DFT results

According to r²SCAN, harmonic, tetragonal BaAc2PdO5 (P4/mbm) (element: Ba) has an edge wavenumber ratio ν_high/ν_low for the first gap in the r2SCAN lattice vibration spectrum (1 in the absence of a gap) of 1.26, a r2SCAN zero-point vibrational energy of 45.1 meV atom⁻¹, an entropy of lattice vibrations at 298 K at the r2SCAN level of 269.1 J/(mol K), a centroid of the Ba-projected phonon DOS calculated with r2SCAN of 68 cm-1, a ⟨F⟩_Ba (r²SCAN) of 51 N/m and a one-dimensional root-mean-square displacement of barium at 0 K from r2SCAN of 0.0462 Å. According to DFT (LDA), wurtzite BP (at 16 GPa) has an entropy S at T = 298.15 K of 18.374 J/(mol K). As measured, BP (cubic, F-43m) at ambient pressure has a standard entropy of 6.4 cal/(mol K) (298 K). At the a learned potential, harmonic, on a structure that the potential relaxed and DFT didn't level, tetragonal LiLuO2 (I41/amd) (element: Li) shows a first phononic band gap edge ratio from a machine-learned interatomic potential (upper/lower, 1 when there is no gap) of 1, an EZP (ML potential) of 56.9 meV atom⁻¹, a MLIP vibrational entropy S_vib at 298 K of 89.2 J/(mol K), a MLIP-predicted mean lithium phonon frequency of 284 cm-1 and a single-axis rms vibrational amplitude of lithium at 298 K with a machine learning interatomic potential of 0.163 Å. According to PBEsol, harmonic, at constant volume, cubic HfAuAl (F-43m) (element: Au) has a PBEsol harmonic phonon heat capacity CV at 298 K of 69.9 J/(mol K). According to r²SCAN+rVV10, harmonic, at constant volume, rhombohedral Fr2CsTe2 (R-3m) has a constant-volume heat capacity at 298 K (r2SCAN, harmonic approximation) of 124.0 J/(mol K). According to PBEsol, harmonic, at constant volume, LiRuGa2 (Fm-3m) (element: Ru) has a PBEsol harmonic phonon heat capacity CV at 298 K of 90.0 J/(mol K). At the PET-OMAD, quasi-harmonic to first order, at constant pressure (on a structure that the potential relaxed and DFT didn't) level, orthorhombic NbSbO4F2 (Ima2) shows a constant-pressure heat capacity at 300 K from a machine-learning potential of 154.4 J/(mol K). At the PBEsol, harmonic level, rhombohedral PaAg2 (R-3m) (element: Pa) shows an upper bound over lower bound of the lowest phononic bandgap from DFT-PBEsol (taken as 1 without a gap) of 1, a zero-point vibrational energy calculated with PBEsol of 18.3 meV atom⁻¹, a vibrational entropy at 298 K (PBEsol) of 136.2 J/(mol K), a PBEsol harmonic phonon heat capacity CV at 298 K of 73.2 J/(mol K), a phonon band centre of the Pa sublattice (DFT-PBEsol) of 96 cm-1 and a 1D u_rms (Pa, 298 K, PBEsol) of 0.079 Å. At the PET-OMAD-S (machine-learned potential) level, tetragonal HgZnTe2 (P-4m2) shows a wavenumber of the lowest-lying optical phonon at the Brillouin zone centre (negative if imaginary) of 29.98 cm-1, a mean coefficient of linear thermal expansion at T = 300 K of 8.146 ppm/°C, a macroscopic Grüneisen parameter at 300 K of 0.841, a CP(T = 300 K) of 97.80 J/(mol K) and an entropy S at T = 298.15 K of 191.36 J/(mol K). At the DFT-PBEsol level, cubic NbV3 (Fm-3m) shows a mean coefficient of linear thermal expansion at T = 300 K of 8.309 ppm/°C, a macroscopic Grüneisen parameter at 300 K of 1.638, a CP(T = 300 K) of 99.24 J/(mol K) and an entropy S at T = 298.15 K of 126.92 J/(mol K). At the PBEsol, quasi-harmonic to first order, at constant pressure level, orthorhombic Na3AgO2 (Ibam) shows an isobaric heat capacity Cp at 300 K (PBEsol) of 138.0 J/(mol K). At the PET-MAD, harmonic (on a structure that the potential relaxed and DFT didn't) level, monoclinic Ca5Si2N6 (Cm) shows a first phononic band gap edge ratio from a machine-learned interatomic potential (upper/lower, 1 when there is no gap) of 1.08, an EZP (ML potential) of 72.3 meV atom⁻¹, a MLIP vibrational entropy S_vib at 298 K of 235 J/(mol K) and a harmonic heat capacity at 298 K by a learned potential of 238 J/(mol K). According to a learned potential, harmonic, at constant volume, on a structure that the potential relaxed and DFT didn't, monoclinic ZnCN2 (C2/c) has a harmonic heat capacity at 298 K by a learned potential of 65.6 J/(mol K). According to PBEsol, harmonic, BaGa2Se4 (I422) (element: Ba) has an upper bound over lower bound of the lowest phononic bandgap from DFT-PBEsol (taken as 1 without a gap) of 1.15, a zero-point vibrational energy calculated with PBEsol of 25.6 meV atom⁻¹, a vibrational entropy at 298 K (PBEsol) of 281.4 J/(mol K), a PBEsol harmonic phonon heat capacity CV at 298 K of 166.6 J/(mol K), a phonon band centre of the Ba sublattice (DFT-PBEsol) of 78 cm-1 and a 1D u_rms (Ba, 298 K, PBEsol) of 0.127 Å. At the PBEsol+DMFT at 600 K with J = 0.2 eV, paramagnetic level, cubic SrRuO3 (Pm-3m) (j: 0.2, double counting: following, kelvin: 600) shows a paramagnetic DMFT band gap of 0.0 eV, a m*/m_band (DMFT) of 1.5, a Sommerfeld coefficient γ per formula unit from DMFT of 25.5 mJ/(mol K²), a maximum persistent local magnetic moment along one axis in the paramagnetic state (DMFT) of 0.5 μ_B and a largest equal-time local moment along one axis in DMFT of 1.53 μ_B. In the lab, SrRuO3 (Pnma) shows a band gap of 0 eV (a metal, no gap) and a Sommerfeld coefficient of 33 mJ/(mol K²). At the DFT-PBEsol level, rhombohedral ZrTiN2 (R-3m) shows an entropy S at T = 298.15 K of 69.36 J/(mol K). According to a learned potential, harmonic, on a structure that the potential relaxed and DFT didn't, monoclinic Na3LiBe2F8 (P21/c) (element: Li) has a first phononic band gap edge ratio from a machine-learned interatomic potential (upper/lower, 1 when there is no gap) of 1.05, an EZP (ML potential) of 64.5 meV atom⁻¹, a MLIP vibrational entropy S_vib at 298 K of 294 J/(mol K), a MLIP-predicted mean lithium phonon frequency of 324 cm-1 and a single-axis rms vibrational amplitude of lithium at 298 K with a machine learning interatomic potential of 0.144 Å. At the DFT-PBEsol level, hexagonal HfB2 shows a mean coefficient of linear thermal expansion at T = 300 K of 4.729 ppm/°C, a macroscopic Grüneisen parameter at 300 K of 1.378, a CP(T = 300 K) of 48.30 J/(mol K) and an entropy S at T = 298.15 K of 41.61 J/(mol K). Measurements on HfB2 (P6/mmm) find a linear thermal expansion coefficient of 5.3 10⁻⁶/K (hexagonal, ceramic, 293 to 1273 K), a heat capacity of 49.45 J/(mol K) (AlB2 type) and a standard entropy of 10.2 cal/(mol K) (298 K). At the PET-OMAD, anharmonic (SCPH), on a structure that the potential relaxed and DFT didn't level, K2Pt (Pnma) (temperature: 600) shows a SCPH vibrational entropy S_vib at 600 K (MLIP) of 204.9 J/(mol K) and a dynamical stabilization temperature (SCPH, machine-learned potential) of 0.0 K. At the PBEsol, quasi-harmonic to first order, at constant pressure level, tetragonal LaTcSi3 (I4mm) shows an isobaric heat capacity Cp at 300 K (PBEsol) of 115.5 J/(mol K). According to r²SCAN, harmonic, hexagonal LiBaSb (P63/mmc) has an entropy of lattice vibrations at 298 K at the r2SCAN level of 119.4 J/(mol K), a r2SCAN frequency of the softest cell-doubling mode (imaginary shown as negative) of 40 cm-1, a highest optical phonon frequency at the Gamma point calculated with r2SCAN without LO/TO splitting of 325 cm-1, a r2SCAN phonon frequency averaged over all modes of 150 cm-1, a r2SCAN zero-point vibrational energy of 27.9 meV atom⁻¹ and a r²SCAN minimum phonon frequency (negative if imaginary, otherwise set to 0) of 0 cm-1. At the r²SCAN+rVV10, harmonic level, tetragonal InPS4 (I-4) shows an edge wavenumber ratio ν_high/ν_low for the first gap in the r2SCAN lattice vibration spectrum (1 in the absence of a gap) of 1.16, a r2SCAN zero-point vibrational energy of 47.4 meV atom⁻¹ and an entropy of lattice vibrations at 298 K at the r2SCAN level of 171.0 J/(mol K). According to harmonic phonons (r²SCAN+U, with PBEsol+U's Born charges), tetragonal Fe4B6O13 (I-42m) has a first phononic bandgap edge ratio f_upper/f_lower from r2SCAN+U (1 when there is no gap) of 1, a r2SCAN+U ZPE of 108.0 meV atom⁻¹, a lattice vibrational entropy at 298 K from r²SCAN+U harmonic phonons of 276 J/(mol K) and a r2SCAN+U harmonic constant-volume heat capacity at 298 K of 322 J/(mol K). At the PET-OMAD-S (machine-learned potential) level, trigonal SrMg2As2 (P-3m1) shows an entropy S at T = 298.15 K of 165.25 J/(mol K).